DFT (PBEsol) run on hexagonal Ca2SbH (space group P-6m2), at a pressure of 6 GPa finished: calculated band gap = 1.30 eV
hybrid DFT (HSE06) run on tetragonal AlCsH4 (space group I41/amd) finished: calculated band gap = 5.32 eV
DFT (LDA) run on cubic CaCsCl3 finished: calculated band gap = 5.27 eV
hybrid DFT (HSE06) run on rhombohedral BiCsS2 (space group R-3m) finished: calculated band gap = 1.97 eV [observed: BiCsS2 (β, CsSbS2 type, P21/c): band gap = 1.43 eV]
LAK run on HfTi2TaSi4 (space group Pmmm), at 12 GPa finished: calculated band gap = 0.00 eV
DFT (LDA) run on tetragonal TiPbO3 (space group P4mm), at a pressure of 15 GPa finished: calculated band gap = 1.42 eV
AM05 run on orthorhombic Al3CuCoRu (space group Amm2) finished: calculated band gap = 0.00 eV
hybrid DFT (HSE06) run on ζ-Nb2O5 finished: calculated band gap = 4.07 eV [observed: Nb2O5 (phase not stated): band gap = 3.4 eV (n-type)]
GW (G₀W₀@PBE) run on hexagonal SnNaN (space group P63mc), ε_[0001] = -3%, uniaxial finished: calculated band gap = 1.67 eV
hybrid DFT (HSE06) run on monoclinic PtI3 (space group C2/c) finished: calculated band gap = 1.01 eV
HSE06@PBE run on trigonal SnGaSrH (space group P3m1), +1.6% (0001) biaxial strain, out-of-plane dimension fixed finished: calculated band gap = 0.90 eV
hybrid DFT (HSE06) run on orthorhombic TaCu3Te2Se2 (space group Cmm2) finished: calculated band gap = 1.88 eV
GW (G₀W₀@PBE) run on hexagonal BN (space group P-6m2), -4.5% (0001) biaxial strain, out-of-plane dimension fixed finished: calculated band gap = 6.31 eV [observed: unstrained BN (P-6m2): optical gap = 6.04 eV (deep-UV cryogenic micro-photoluminescence of the exciton)]
hybrid DFT (HSE06) run on 2H-ZnS finished: calculated band gap = 3.44 eV [observed: band gap = 3.91 eV (2H, 2 K, gap at Gamma)]
DFT (r2SCAN) run on monoclinic Nb9Ca3Ba5O27 (space group Cm) finished: calculated band gap = 0.00 eV
DFT (r2SCAN) run on Ca3As2 (space group Pbcn) finished: calculated band gap = 1.80 eV
DFT (r2SCAN) run on Cd2(AsO4)F (space group C2/c) finished: calculated band gap = 2.52 eV
DFT (r2SCAN) run on orthorhombic Cd2Cs2Cl3Br3 (space group Pmm2) finished: calculated band gap = 1.74 eV
DFT (r2SCAN) run on tetragonal Ga10Co (space group P4/mmm) finished: calculated band gap = 0.00 eV
WC run on Heusler InAg2Y finished: calculated band gap = 0.00 eV
DD-RSH-CAM with spin-orbit coupling run on alpha-HfNI finished: calculated band gap = 3.04 eV
r2SCAN+D3(BJ) run on trigonal Sn2Cu7Ag2Sb (space group P3m1) finished: calculated band gap = 0.00 eV
HSEsol run on ScAl3C3 (space group P63/mmc), +0.75% biaxial strain in the (0001) plane finished: calculated band gap = 0.64 eV
r2SCAN+rVV10 run on cubic ZrRb2Br6 (space group Fm-3m) finished: calculated band gap = 3.02 eV